r2SCAN meta-GGA gives NaSbTe2 in R-3m a ρ of 5.24 g/cm3, an energy above the lowest-energy combination of other phases of -27 meV per atom and an E_coh of 2.58 eV/atom. When NaSbTe2 (cubic, Fm-3m) is measured, the density is 5.24 g/cm³ (calculated from lattice parameters; quenched, metastable).
r2SCAN meta-GGA gives Bi2ThO4F2 in I4/mmm a ρ of 9.38 g/cm3, an energy above the lowest-energy combination of other phases of 53 meV per atom and an E_coh of 5.27 eV/atom.
r2SCAN meta-GGA predicts that Tm6PtSi2 in P-62m has a ρ of 9.80 g/cm3 and an electronic density of states at the Fermi level N(EF) of 0.734 per eV per atom.
LDA+SOC gives MoPt in Pmma a DOS near EF (about ±0.2 eV) of 0.742 states/eV per atom and an average electron speed at the Fermi level of 3.532 10⁵ m/s.
r2SCAN meta-GGA gives NaCaBi in Pnma a net spin moment of 0.00 Bohr magnetons per atom.
r2SCAN meta-GGA gives 6R-PbI2 in R-3m an ε∞ of 5.50. When PbI2 (2H, P-3m1) is measured, the electronic permittivity is 6.1 (in the basal plane).
phonons alone in r2SCAN, at 300 K predicts that CaPtH3 in Pm-3m has an electron MFP at room temperature from r²SCAN of 28.3 nm.
r2SCAN meta-GGA predicts that LiLa2VO6 in P21/c has a ρ of 6.13 g/cm3 and an E_coh of 6.31 eV/atom.
SCC-DFTB (tight binding) predicts that 3C-Ag (shear strain of +1.5% between the [001] and [110] directions) has a computed bandgap of 0.00 eV. Measurements on unstrained Ag (Fm-3m) find a band gap of 0 eV (a metal, no gap).
HSE06 hybrid DFT predicts that NaLiV2O6 in C2 has a computed direct gap Eg^dir of 4.80 eV.
HSE06 hybrid DFT predicts that Rb2ZnGeO4 in Cmc21 has a computed bandgap of 4.58 eV.
GGA-PBEsol predicts that ZrMo3Tc4 in Im-3m has an E_f of -0.05 eV/atom.
r2SCAN+U gives Fe2TiVO6 in P1 a V/N of 10.5 Å3/atom.
r2SCAN+rVV10 predicts that Rb2TeI2Cl4 in C2/m has a net spin moment of 0.00 Bohr magnetons per atom.
r2SCAN+D4 gives BPH3F5 in R3 a ρ of 2.18 g/cm3 and an energy above the lowest-energy combination of other phases of -29 meV per atom.
DFT-LDA predicts that Na in Im-3m has an elastic stiffness constant C44 of 7.02 GPa and a Poisson's ratio from the Hill-averaged bulk and shear moduli of 0.352. In experiments on it, the C44 is 4.19 GPa (single crystal, 299 K, low reliability) and the Poisson's ratio is 0.32 (bcc, polycrystal, derived from measured elastic moduli).